First-principles data

RPA@r2SCAN predicts that TaRh2B4 (space group Immm, #71) has a ΔHf of -0.52 eV per atom.

DFT (r2SCAN) gives PrGdZn2As2O2 (space group P4mm) a ΔHf of -1.99 eV per atom.

rVV10 gives Ba2GdInTe5 (space group Cmc21) a ΔHf of -1.32 eV per atom.

r2SCAN+rVV10 gives ZrH2I6 (space group C2/c, #15) a ΔHf of -0.57 eV per atom.

DFT (r2SCAN) gives Ti2RhPd9 (space group P4/mmm, #123) a ΔHf of -0.42 eV per atom.

DFT (r2SCAN) predicts that ZnGeSb (space group P-3m1, #164) has a ΔHf of 0.07 eV per atom.

r2SCAN+U gives Ba2CuZnMn2F14 (space group C2/c, #15) a ΔHf of -3.06 eV per atom.

DFT (PBEsol) predicts that ZnB2Se4 (space group I-4) has a ΔHf of -0.26 eV per atom.

r2SCAN+rVV10 gives Si3BP5 (space group P-3m1, #164) a ΔHf of -0.16 eV per atom.

r2SCAN+rVV10 gives Hf3SnO8 (space group P-1) a ΔHf of -3.35 eV per atom.

hybrid DFT (HSE06) gives ThCu2P2 (space group P-3m1, #164) (remark: doubtful: it includes the strain energy of another functional's geometry) a ΔHf of -0.90 eV per atom.

LAK predicts that GdFeO3 (space group Pnma) has a ΔHf of -2.81 eV per atom. As measured, GdFeO3 (Pnma) has a formation enthalpy of -1370 kJ/mol (compiled experimental thermochemistry).

r2SCANh gives L21 Ni2TiGa a ΔHf of -0.58 eV per atom. When it is measured, the formation enthalpy is -170 kJ/mol, or -0.441 eV per atom (by high-temperature direct reaction calorimetry).

TPSS gives Hf2Zr2O (space group P-3m1, #164) a ΔHf of -1.03 eV per atom.

r2SCAN+rVV10 predicts that Nd2BiTe4 (space group Imma, #74) has a ΔHf of -1.18 eV per atom.

r2SCAN+U gives Sr4V4O11 (space group Pm, #6) a ΔHf of -2.87 eV per atom.

DFT (r2SCAN) gives V6GaSb (space group Amm2, #38) a ΔHf of -0.20 eV per atom.

hybrid DFT (HSE06) gives Mn2Zr2CSi2 (space group I4/mmm, #139) (remark: doubtful) a ΔHf of -0.54 eV per atom.

DFT (r2SCAN) predicts that K3SbO4 (space group Imm2) has a ΔHf of -1.67 eV per atom.

DFT (r2SCAN) gives TiNiRhGe (space group I-4m2, #119) a ΔHf of -0.64 eV per atom.

MACE-MPA-0 (machine-learned potential) gives Cd2Hg2ZnSTe4 (space group Cm) a ΔHf of -0.37 eV per atom.

r2SCAN+U predicts that NiWSiO6 (space group P1, #1) has a ΔHf of -2.30 eV per atom.

PET-MAD-S 1.6 (machine-learned potential) predicts that indium(III) telluride (space group F-43m, #216) (remark: doubtful: it includes the strain energy of another functional's geometry) has a ΔHf of -0.42 eV per atom. Measurements on In2Te3 (ZnS type, F-43m) find a formation enthalpy of -199 kJ/mol (298 K).

r2SCAN+SOC predicts that CaMgAuIn (space group C2/m, #12) has a ΔHf of -0.62 eV per atom.

DFT (PBEsol) gives Pb2Ti4O9F2 (space group C2/m, #12) a ΔHf of -2.75 eV per atom.

PET-MAD (a learned potential that was trained on r2SCAN), at its own relaxed structure and not DFT's gives aluminum bromide (space group P21/c, #14) a ΔHf of -1.25 eV per atom. As measured, it has a formation enthalpy of -511 kJ/mol (298 K).

DFT (r2SCAN) gives Y2Rh5AlB2 (space group P4/mbm, #127) a ΔHf of -0.92 eV per atom.

DFT (r2SCAN) predicts that CaPtP (space group P213) has a ΔHf of -1.25 eV per atom.

r2SCAN+D3(BJ) gives BSF (space group R3m, #160) a ΔHf of -1.62 eV per atom.

SevenNet-l3i5 (machine-learned potential) gives TiPd7 (space group Fm-3m, #225) a ΔHf of -0.33 eV per atom.

PBEsol+D3 predicts that LaFClI (space group R3m, #160) has a ΔHf of -3.01 eV per atom.

r2SCAN+U predicts that Na2LiTiF6 (space group P21/c, #14) has a ΔHf of -3.34 eV per atom.